PET-MAD-S 1.6+D3(BJ) (machine-learned potential) gives InGa2Al3Sb6 (P3m1) a lowest optical phonon at the zone centre (negative if imaginary) of 27.18 cm⁻¹.

HSE06+D3 predicts that WSSe (P-6m2) (+2.4% shear strain between [1-100] and [0001]) has a lowest optical phonon at the zone centre (negative if imaginary) of 19.95 cm⁻¹.

SG4 gives tetragonal Hf2TaInC (P4/mmm) a lowest optical phonon at the zone centre (negative if imaginary) of 91.32 cm⁻¹.

PET-MAD-S 1.6 (machine-learned potential) predicts that monoclinic HfNb3N4 (C2/m) has a lowest optical phonon at the zone centre (negative if imaginary) of 130.1 cm⁻¹.

PET-OMAD-S (machine-learned potential) gives MgCd2PbSSe3 (Pm) a lowest optical phonon at the zone centre (negative if imaginary) of 27.71 cm⁻¹.

SevenNet-l3i5 (machine-learned potential) predicts that MAX-phase Ta2GaC (biaxially strained by -1.2% in the (0001) plane) has a lowest optical phonon at the zone centre (negative if imaginary) of 46.91 cm⁻¹.

DFT-r2SCAN gives tetragonal LiCa2PSe (P4/mmm) (biaxially strained by -4.5% in the (001) plane) a lowest optical phonon at the zone centre (negative if imaginary) of -85.64 cm⁻¹, a mean electronic relative permittivity of 6.185 and a long-wavelength refractive index (mean over directions) of 2.487.

DFT-r2SCAN gives monoclinic InGaAlAs3 (Cm) a lowest optical phonon at the zone centre (negative if imaginary) of 66.71 cm⁻¹, a mean lattice thermal conductivity at 300 K of 21.85 W/(m K) and a mean lattice thermal conductivity at 300 K with a single isotope of each element of 21.98 W/(m K).

rVV10 predicts that monoclinic MgHg2Cl6 (C2/m) has a lowest optical phonon at the zone centre (negative if imaginary) of 21.67 cm⁻¹.

MACE-MPA-0 (machine-learned potential) gives tetragonal MnFe3In4 (P4/mmm) a lowest optical phonon at the zone centre (negative if imaginary) of 55.41 cm⁻¹.

MACE-MPA-0 (machine-learned potential) gives tetragonal Ga3B4P7 (I-4m2) (biaxially strained by -1% in the (100) plane) a lowest optical phonon at the zone centre (negative if imaginary) of 70.45 cm⁻¹.

DFT-PBEsol predicts that monoclinic VPt (P21/m) (cell parameters taken from VNi) has a lowest optical phonon at the zone centre (negative if imaginary) of 124.2 cm⁻¹.

DFT-PBEsol gives tetragonal Sc6Cu2ZnAg3 (I4mm) a lowest optical phonon at the zone centre (negative if imaginary) of 27.43 cm⁻¹.

BLYP predicts that cubic Li2O (Fm-3m) (uniaxially strained by +1.5% along [001]) has a lowest optical phonon at the zone centre (negative if imaginary) of 403.0 cm⁻¹, a mean electronic relative permittivity of 2.770, a long-wavelength refractive index (mean over directions) of 1.664 and a birefringence (extraordinary less ordinary index) of -0.001. Experimentally, unstrained Li2O (Fm-3m) has an electronic permittivity of 2.68 (infrared reflectivity) and a refractive index of 1.644 (at 589 nm, handbook value).

DFT-r2SCAN gives PbCdSn2S4 (C2/m) a lowest optical phonon at the zone centre (negative if imaginary) of -36.61 cm⁻¹.

DFT-r2SCAN gives trigonal Ga3AlN2As2 (P3m1) a lowest optical phonon at the zone centre (negative if imaginary) of 52.35 cm⁻¹.